{"formula": "cubic CdS(110) covered by tetragonal Cs2HgO2(001)", "xc": "r2SCAN+rVV10 with HSE06 band edges", "VBO (film relative to the substrate) [eV]": 1.70, "CBO (film relative to the substrate) [eV]": 2.99}
{"formula": "GaZn2Ti3", "sg": "#65", "xc": "r2SCAN", "lowest zone-centre optic mode frequency (negative when imaginary) [cm^-1]": 125.9}
{"formula": "Ga3PdCo2", "sg": "#123", "xc": "r2SCAN", "interband contribution to ε_2 at 0.5 eV": 37, "interband contribution to ε_2 at 0.75 eV": 18, "interband contribution to ε_2 at 1 eV": 9.8, "interband contribution to ε_2 at 1.25 eV": 7.4, "interband contribution to ε_2 at 1.5 eV": 8.1, "interband contribution to ε_2 at 2 eV": 11}
{"formula": "orthorhombic LaScO3(100) on orthorhombic LaInO3(100)", "xc": "r2SCAN+rVV10", "work of separation per unit area [J/m2]": 2.83, "closest atomic contact across the interface [Å]": 2.10, "interface dipole barrier [eV]": -0.125}
{"formula": "rutile tin dioxide", "sg": "#136", "case": "substitutional Ta on the Sn site adjacent to a Sn-site vacancy (Ta_Sn–V_Sn)", "xc": "r2SCAN", "remark": "Ta_Sn–v_Sn can rearrange into a lower defect", "(2-/3-) defect level above the top of the valence band [eV]": 1.36}
{"formula": "Au2Gd4O9", "sg": "#60", "xc": "r2SCAN shifted to the HSE06 gap", "refractive index along the a axis at 589 nm": 2.35, "index of refraction along b at a wavelength of 589 nm": 2.10, "refractive index along the c axis at 589 nm": 2.35}
{"formula": "AgCu3", "sg": "#11", "xc": "r2SCAN", "formation energy [eV atom⁻¹]": 0.09}
{"formula": "AuNi3C", "sg": "#221", "xc": "r2SCAN", "unscreened Drude plasma frequency ħω_p [eV]": 3.42, "lowest bulk plasmon energy [eV]": 9.99, "LSPR quality factor −ε′/ε″ (λ = 633 nm)": 0.19, "total solar absorptance of an opaque surface [%]": 41, "light transmittance τ_v of a 10 nm layer [%]": 31, "average interband contribution to Im(ε) in the 800–2500 nm range": 48}
{"formula": "Zr4GeSb7", "sg": "#6", "xc": "r2SCAN", "modulus of elasticity in shear [GPa]": 60.6, "Young's modulus E [GPa]": 149, "Poisson ratio": 0.23, "density [g/cc]": 7.59, "B [GPa]": 93.1, "universal anisotropy": 0.18}
{"formula": "RhNi4Ta", "sg": "#216", "xc": "r2SCAN", "volume per atom [Å³ per atom]": 12.0}
{"formula": "C14H7N3O6", "sg": "P2/c", "xc": "r2SCAN+rVV10", "calculated direct gap E_g^dir [eV]": 2.39}
{"formula": "3R-tungsten diselenide", "case": "electrons", "xc": "r2SCAN + SOC", "remark": "The undoped crystal's own electrons and holes change the coefficient by 10 μV/K or more up to 10¹⁸ per cm³ at 900 K, and the second set's often at heavier doping and lower temperature too. Those values hang on the gap, and on giving electrons and holes the same relaxation time. r2SCAN usually makes a gap too narrow. HSE06 gives these bands a gap of 1.36 eV", "maximum PF/τ at 300 K [×10¹⁰ W/(m K² s)]": 20, "maximum PF/τ at 600 K [×10¹⁰ W/(m K² s)]": 59, "maximum PF/τ at 900 K [×10¹⁰ W/(m K² s)]": 97}
{"formula": "BiLaCa2O6", "sg": "#14", "xc": "r2SCAN", "modulus of elasticity in shear [GPa]": 56.0, "Young's modulus E [GPa]": 145, "Poisson ratio": 0.29, "density [g/cc]": 5.89, "B [GPa]": 116, "universal anisotropy": 0.21}
{"formula": "Al5Zr3", "sg": "#63", "xc": "r2SCAN", "maximum ρλ over the transport axes [×10⁻¹⁶ Ω m²]": 29.6}
{"formula": "K2Er2PaS6", "sg": "C2/m", "xc": "r2SCAN+rVV10", "remark": "4f levels left out", "energy above the ground-state hull [meV/atom]": 25, "density [g/cc]": 4.57, "non-4f contribution to the total magnetic moment [μB per formula unit]": 1, "formation enthalpy with spin-orbit coupling [eV atom⁻¹]": -2.093}
{"formula": "IrCuZn2", "sg": "P4/mmm", "xc": "r2SCAN", "interband contribution to ε_2 at 3 eV": 14, "interband contribution to ε_2 at 5 eV": 9.3}
{"formula": "rock-salt SnTe", "sg": "Fm-3m", "xc": "LDA", "volume per atom [Å³ per atom]": 30.1, "measured": "volume = 31.55 Å³/atom (diffraction)"}
{"formula": "Al8Cu3Mn6Cr2Si10", "sg": "#139", "xc": "r2SCAN", "total magnetic moment per atom [μ_B/atom]": 0.00}
{"formula": "PdAg2SrF6", "sg": "#14", "xc": "HSE06", "calculated bandgap energy [eV]": 3.14}
{"formula": "SnMg5La6", "sg": "#65", "xc": "r2SCAN", "optical absorption per unit volume of a small spherical particle in water between 400 and 700 nm [μm²/μm³]": 18, "optical absorption per unit volume of a small spherical particle in water between 700 and 1350 nm [μm²/μm³]": 4.5}
{"formula": "Ni2Mn3Sb(PO4)6", "sg": "P1", "xc": "r2SCAN+U", "slope of ln(magnetic moment) vs. ln(volume)": 0.14, "B [GPa]": 132}
{"formula": "InZnAgZr", "sg": "#47", "xc": "r2SCAN", "remark": "metallic, and in good metals electrons carry most of the heat", "Pugh ratio (K/G)": 2.62, "speed of sound (longitudinal) [km/s]": 4.28, "shear wave velocity [km/s]": 2.15, "average sound velocity [km/s]": 2.41, "Debye temperature (Θ_D) [K]": 269, "κ_L,min [W/(m·K)]": 0.67}
{"formula": "Ga3ScCa", "sg": "#63", "xc": "r2SCAN", "optical absorption per unit volume of a small spherical particle in water between 400 and 700 nm [μm²/μm³]": 19, "optical absorption per unit volume of a small spherical particle in water between 700 and 1350 nm [μm²/μm³]": 6.2}
{"formula": "C6H4Cl2CuN2", "sg": "P21/c", "xc": "r2SCAN+rVV10", "C–H nearest-neighbor distance [Å]": 1.08, "C–N nearest-neighbor distance [Å]": 1.16, "nearest-neighbour C–C distance [Å]": 1.38, "Cu–N nearest-neighbor distance [Å]": 1.99, "Cu–Cl nearest-neighbor distance [Å]": 2.26}